Within r²SCAN with HSE06 band edges, H at an interstitial site (H_i) in Ti6Li2O13 (C2/m) (in the growth that favours it most) is found to have a formation energy with the Fermi level at midgap of -0.18 eV.
Within HSE06, Ti3Au (P4/mmm) is found to have a density of states within about 0.2 eV of the Fermi energy of 0.560 states/eV per atom and a Fermi-surface average of vF of 2.933 10⁵ m/s.
When MnIr (P4/mmm) is measured, the volume is 13.53 Å³/atom (diffraction). MnIr (P4/mmm) was studied in PET-OMat-S (machine-learned potential), where its cell volume per atom equals 13.3 Å³ per atom.
BeHgS2 (Cm) was studied in r2SCAN, where its electron band mass equals 0.24 mₑ.
Within r²SCAN+U+rVV10, Fe3H9S2O15 (P1) is found to have a shear modulus μ of 41 GPa and a Young's modulus of 100 GPa.
Ag2SbTe (P-6m2) was studied in MACE-MPA-0 (machine-learned potential), where its bulk elastic modulus equals 57 GPa.
Within HSE06 + spin-orbit coupling, Hf2Se3S3 (Pm) is found to have an undoped electrical conductivity over relaxation time at 600 K of 8.2e-05 ×10¹⁸ per Ω m s and an undoped electrical conductivity over relaxation time at 900 K of 0.0075 ×10¹⁸ per Ω m s.
FeMn3Nb4 (Pmmm) was studied in r2SCAN, where its nearest-neighbour Nb–Mn distance equals 2.63 Å and its nearest-neighbour Nb–Fe distance equals 2.65 Å.
BeAg2SiSe4 (I-4) was studied in r2SCAN, where its average on-site force constant of Ag equals 47 N/m, its average on-site force constant of Be equals 105 N/m, its average on-site force constant of Si equals 232 N/m and its average on-site force constant of Se equals 142 N/m.
InNbF6 (R-3m) was studied in HSE06, where its calculated VBM–CBM gap equals 4.71 eV.
AuCsCl4(001) (C2/c) (top layer a half layer of Cs, then Cl, from the bulk band edges) was studied in HSE06, where its E_vac − E_VBM equals 7.13 eV.
a Ca3AsN(100)/Ca3PN(110) junction was studied in r²SCAN+rVV10 with HSE06 band edges, where its Ev(film) - Ev(substrate) equals 0.00498 eV and its Ec(film) - Ec(substrate) equals 0.0173 eV.